When monoclinic chromium tantalate (CrTaO4) in P2_1/c, #14 is calculated with HSE, the calculated bandgap is 3.48 eV. In the lab, CrTaO4 (alloy, P42/mnm) shows a band gap of 2.82 eV (UV-vis diffuse reflectance).
We ran r²SCAN on hexagonal Nb2RuAl3 in P6_3/mmc, #194 and found that its number of electrons in occupied 4d states per Nb atom is 4.3, its centre of gravity of the occupied Nb 4d states with respect to the Fermi energy is -1.77 eV, its number of electrons in occupied 4d states per Ru atom is 7.5, its centre of gravity of the occupied Ru 4d states with respect to the Fermi energy is -2.48 eV, its number of electrons in occupied 3p states per Al atom is 2.2 and its centre of gravity of the occupied Al 3p states with respect to the Fermi energy is -3.47 eV.
We ran r²SCAN on monoclinic YAl7N8 in Cm, #8 and found that its per cent change in a-axis length for a unit-cell volume change of 1 per cent is 0.36, its percent change in lattice parameter b per 1% change in volume is 0.34 and its percentage change in lattice constant c for a volume change of 1% is 0.35.
When NiMnAsO6 in P-31c is calculated with r2SCAN+U, the logarithmic volume derivative of the magnetic moment is 0.37 and the K is 164 GPa.